First-principles data

With DFT (r2SCAN), we obtain for KHg2 (space group Imma) (remark: metallic, and in good metals electrons carry most of the heat) a κ_e (Wiedemann–Franz, 300 K) of 13 W/m-K, a bulk-to-shear modulus ratio of 2.70, a v_l of 1.77 km/s, a transverse elastic wave velocity v_t of 0.88 km/s, an average elastic wave velocity v_m of 0.99 km/s, a Θ_D of 93 K and a minimum lattice contribution to the thermal conductivity of 0.20 W/m-K.
Calculations on LaNiPtZn (space group R3m) with DFT (r2SCAN) (remark: metallic, and in good metals electrons carry most of the heat) yield a κ_e (Wiedemann–Franz, 300 K) of 32 W/m-K, a bulk-to-shear modulus ratio of 2.83, a v_l of 3.70 km/s, a transverse elastic wave velocity v_t of 1.82 km/s, an average elastic wave velocity v_m of 2.04 km/s, a Θ_D of 225 K and a minimum lattice contribution to the thermal conductivity of 0.56 W/m-K.
Calculations on TiMo5Ge2 (space group P-4m2) with DFT (r2SCAN) (remark: metallic, and in good metals electrons carry most of the heat) yield a κ_e (Wiedemann–Franz, 300 K) of 27 W/m-K, a bulk-to-shear modulus ratio of 1.84, a v_l of 6.58 km/s, a transverse elastic wave velocity v_t of 3.69 km/s, an average elastic wave velocity v_m of 4.11 km/s, a Θ_D of 496 K and a minimum lattice contribution to the thermal conductivity of 1.3 W/m-K.
Calculations on 1T-ZrTe2 (T = 300 K) with r2SCAN+rVV10 (remark: metallic, and in good metals electrons carry most of the heat; the lattice part leaves out scattering by electrons, so may be too high) yield a Wiedemann-Franz electronic thermal conductivity κ_el at room temperature in PBEsol with spin-orbit coupling of 13 W/m-K, a phononic part of the thermal conductivity of 6.5 W/m-K, a lattice thermal conductivity κ_l in the absence of isotopic disorder of 6.6 W/m-K, a phonon thermal conductivity for a grain size of 100 nm of 4.2 W/m-K, a lattice heat diffusivity of 5.0 mm²/s, a C_V of 1.30 MJ/(m³ K) and an anharmonic phonon linewidth as a percentage of phonon frequency (weighted by heat capacity) of 1.5.
Calculations on Hf3Ru2Ir (space group P4/mmm) with DFT (r2SCAN) (remark: metallic, and in good metals electrons carry most of the heat) yield a κ_e (Wiedemann–Franz, 300 K) of 25 W/m-K, a bulk-to-shear modulus ratio of 2.47, a v_l of 4.65 km/s, a transverse elastic wave velocity v_t of 2.38 km/s, an average elastic wave velocity v_m of 2.67 km/s, a Θ_D of 309 K and a minimum lattice contribution to the thermal conductivity of 0.79 W/m-K.
With DFT (r2SCAN), we obtain for TiGeSi (space group Fdd2) (remark: metallic, and in good metals electrons carry most of the heat) a κ_e (Wiedemann–Franz, 300 K) of 55 W/m-K, a bulk-to-shear modulus ratio of 1.26, a v_l of 7.07 km/s, a transverse elastic wave velocity v_t of 4.39 km/s, an average elastic wave velocity v_m of 4.84 km/s, a Θ_D of 586 K and a minimum lattice contribution to the thermal conductivity of 1.5 W/m-K.
With DFT (r2SCAN), we obtain for BaPt3Si (space group P4mm) (remark: metallic, and in good metals electrons carry most of the heat) a κ_e (Wiedemann–Franz, 300 K) of 52 W/m-K, a bulk-to-shear modulus ratio of 2.63, a v_l of 3.88 km/s, a transverse elastic wave velocity v_t of 1.95 km/s, an average elastic wave velocity v_m of 2.19 km/s, a Θ_D of 241 K and a minimum lattice contribution to the thermal conductivity of 0.59 W/m-K.
With DFT (r2SCAN), we obtain for NiCuGaAl (space group F-43m) (remark: metallic, and in good metals electrons carry most of the heat) a κ_e (Wiedemann–Franz, 300 K) of 110 W/m-K, a bulk-to-shear modulus ratio of 2.98, a v_l of 5.55 km/s, a transverse elastic wave velocity v_t of 2.67 km/s, an average elastic wave velocity v_m of 3.00 km/s, a Θ_D of 387 K and a minimum lattice contribution to the thermal conductivity of 1.1 W/m-K.
With DFT (r2SCAN), we obtain for Ba2Mg (space group I4/mmm) (remark: metallic, and in good metals electrons carry most of the heat) an electronic contribution to the thermal conductivity (WF law, PBEsol, 300 K) of 14 W/m-K, a bulk-to-shear modulus ratio of 1.46, a v_l of 2.65 km/s, a transverse elastic wave velocity v_t of 1.59 km/s, an average elastic wave velocity v_m of 1.76 km/s, a Θ_D of 141 K and a minimum lattice contribution to the thermal conductivity of 0.24 W/m-K.
Calculations on Cu7In (space group Fm-3m) with DFT (r2SCAN) (remark: metallic, and in good metals electrons carry most of the heat) yield a κ_e (Wiedemann–Franz, 300 K) of 190 W/m-K, a bulk-to-shear modulus ratio of 2.87, a v_l of 4.77 km/s, a transverse elastic wave velocity v_t of 2.32 km/s, an average elastic wave velocity v_m of 2.61 km/s, a Θ_D of 333 K and a minimum lattice contribution to the thermal conductivity of 0.96 W/m-K.
Calculations on TiPtZn (space group Cmcm) with DFT (r2SCAN) (remark: metallic, and in good metals electrons carry most of the heat) yield a κ_e (Wiedemann–Franz, 300 K) of 14 W/m-K, a bulk-to-shear modulus ratio of 3.21, a v_l of 4.69 km/s, a transverse elastic wave velocity v_t of 2.20 km/s, an average elastic wave velocity v_m of 2.47 km/s, a Θ_D of 296 K and a minimum lattice contribution to the thermal conductivity of 0.82 W/m-K.
Calculations on Y2ScRh3 (space group P4/mmm) with DFT (r2SCAN) (remark: metallic, and in good metals electrons carry most of the heat) yield a κ_e (Wiedemann–Franz, 300 K) of 140 W/m-K, a bulk-to-shear modulus ratio of 3.14, a v_l of 4.79 km/s, a transverse elastic wave velocity v_t of 2.27 km/s, an average elastic wave velocity v_m of 2.55 km/s, a Θ_D of 286 K and a minimum lattice contribution to the thermal conductivity of 0.73 W/m-K.
Calculations on orthorhombic Fe3B with DFT (r2SCAN) (remark: metallic, and in good metals electrons carry most of the heat) yield an electronic contribution to the thermal conductivity (WF law, PBEsol, 300 K) of 7.5 W/m-K, a bulk-to-shear modulus ratio of 2.00, a v_l of 6.91 km/s, a transverse elastic wave velocity v_t of 3.79 km/s, an average elastic wave velocity v_m of 4.22 km/s, a Θ_D of 585 K and a minimum lattice contribution to the thermal conductivity of 1.7 W/m-K.
Calculations on SrPdGe3 (space group I4mm) with DFT (r2SCAN) (remark: metallic, and in good metals electrons carry most of the heat) yield a κ_e (Wiedemann–Franz, 300 K) of 35 W/m-K, a bulk-to-shear modulus ratio of 2.60, a v_l of 4.27 km/s, a transverse elastic wave velocity v_t of 2.16 km/s, an average elastic wave velocity v_m of 2.42 km/s, a Θ_D of 262 K and a minimum lattice contribution to the thermal conductivity of 0.63 W/m-K. Experimentally, it has a Debye temperature of 268 K (polycrystal, calorimetric, low-temperature heat capacity).
With DFT (r2SCAN), we obtain for Ca2AuZn3 (space group Cm) (remark: metallic, and in good metals electrons carry most of the heat) a κ_e (Wiedemann–Franz, 300 K) of 26 W/m-K, a bulk-to-shear modulus ratio of 2.56, a v_l of 3.74 km/s, a transverse elastic wave velocity v_t of 1.89 km/s, an average elastic wave velocity v_m of 2.12 km/s, a Θ_D of 229 K and a minimum lattice contribution to the thermal conductivity of 0.55 W/m-K.
With DFT (r2SCAN), we obtain for ZrTaAg (space group P4/nmm) (remark: metallic, and in good metals electrons carry most of the heat) a κ_e (Wiedemann–Franz, 300 K) of 24 W/m-K, a bulk-to-shear modulus ratio of 2.63, a v_l of 4.33 km/s, a transverse elastic wave velocity v_t of 2.17 km/s, an average elastic wave velocity v_m of 2.44 km/s, a Θ_D of 271 K and a minimum lattice contribution to the thermal conductivity of 0.67 W/m-K.
With DFT (r2SCAN), we obtain for α-Ta5Si3 (space group I4/mcm) (T = 300 K) (remark: metallic, and in good metals electrons carry most of the heat; the lattice part leaves out scattering by electrons, so may be too high) a κ_e (Wiedemann–Franz, 300 K) of 9.9 W/m-K, a κ_lat (a axis) of 36 W/m-K, a b-direction phonon thermal conductivity k_ph of 36 W/m-K and a lattice part of the thermal conductivity along c of 31 W/m-K. In the lab, it shows a thermal conductivity of 9.96 W/(m K) (293 K).
With DFT (r2SCAN), we obtain for LaV2Si2C (space group P4/mmm) (remark: metallic, and in good metals electrons carry most of the heat) a κ_e (Wiedemann–Franz, 300 K) of 18 W/m-K, a bulk-to-shear modulus ratio of 1.32, a v_l of 7.26 km/s, a transverse elastic wave velocity v_t of 4.46 km/s, an average elastic wave velocity v_m of 4.92 km/s, a Θ_D of 586 K and a minimum lattice contribution to the thermal conductivity of 1.4 W/m-K.